First-principles data

Formula; Symmetry; Case; Theory; Remark; Result; experiment
ordered Ge₀.₁₂₅Si₀.₈₇₅; P4̄m2, tetragonal; -; DFT (LDA); -; calculated smallest direct gap 0.537 eV; -
Sc₂PS; R3̄m, rhombohedral; -; DFT-r2SCAN; -; "phonon-limited resistivity at 300 K along the best direction in r2SCAN 14.19 μΩ cm; ratio of the highest to the lowest resistivity by direction in r2SCAN 1.2; phonon-limited resistivity at 77 K by Ziman's formula in r2SCAN 1.35 μΩ cm; rise of the phonon-limited resistivity with temperature at 300 K 0.398 % per K; Drude lifetime of the electrons at 300 K in r2SCAN 12.7 fs; plasma energy in r2SCAN 5.07 eV"; -
NaMnCl4; P21/c; -; r²SCAN+U; -; "largest atomic moment 3.79 μB; magnetisation 0.33 T; lead of parallel spins over the best other order 2 meV per magnetic atom"; -
Rb2NaInF6; C2/c; -; DFT-r2SCAN; -; net magnetic moment 0.00 μB/atom; -
IrRu; P4/mmm, tetragonal; on the lattice of NbIr; DFT-r2SCAN; -; "density of states within about 0.2 eV of the Fermi level 1.130 states/eV per atom; shear modulus (Hill average) 150.4 GPa; Young's modulus (Hill average) 347.3 GPa; elastic constant C11 344.9 GPa; elastic constant C12 41.20 GPa; elastic constant C13 94.20 GPa"; -
K2NiF4-type TiSr₂O₄; -; -; DFT-PBEsol; -; "lowest optical phonon at the zone centre (negative if imaginary) 114.1 cm⁻¹; mean lattice thermal conductivity at 300 K 5.480 W/(m K); lattice thermal conductivity across the c axis at 300 K 5.917 W/(m K); lattice thermal conductivity along the c axis at 300 K 4.606 W/(m K); mean lattice thermal conductivity at 300 K with a single isotope of each element 5.498 W/(m K)"; TiSr2O4 (I4/mmm): thermal conductivity = 2.9 W/(m K) (film, 200 nm, along c, 295 K, time-domain thermoreflectance)
Al₂InP₃; I4̄m2, tetragonal; -; PBE0@PBE; -; calculated band gap 2.88 eV; -
Na2Te; Fm-3m; -; DFT-PBEsol; -; "Poisson's ratio (Hill average) 0.263; longitudinal speed of sound in a polycrystal 3.415 km/s; transverse speed of sound in a polycrystal 1.936 km/s; elastic Debye temperature 202.3 K"; -
GaIr₃; I4/mmm, tetragonal; -; DFT-r2SCAN; -; formation energy -0.15 eV/atom; -
KPt2ScO6; C2/m; -; DFT-r2SCAN; -; "density 5.93 g/cm³; cohesive energy 4.98 eV/atom"; -
PO₂Cl₃; P2₁, monoclinic; -; r²SCAN+D4; -; calculated least direct gap 3.99 eV; -
Zr2InN; P63/mmc; -; r²SCAN+rVV10; -; "share of sunlight that a flat surface absorbs 45 %; plasmonic quality −ε1/ε2 at 633 nm 0.00; reflectance at 633 nm 52 %"; -
UB₂O₆; C2/c, monoclinic; -; HSE06+D3; -; volume 12.6 Å³/atom; volume = 12.85 Å³/atom (diffraction)
ThRhH6; R-3m; -; DFT-r2SCAN; -; formation energy -0.42 eV/atom; -
Sn₄P₃; R3̄m, rhombohedral; -; DFT-PBE; -; "density 5.63 g/cm³; energy above competing phases -25 meV/atom; cohesive energy 3.35 eV/atom; states at Fermi level 0.27 per eV per atom"; density = 5.87 g/cm³ (As3Sn4 type, X-ray diffraction)
ScInAlN3; P3m1; +3% uniaxial strain along [0001]; DFT-PBEsol; without LO-TO splitting; highest zone-center phonon frequency 647 cm-1; -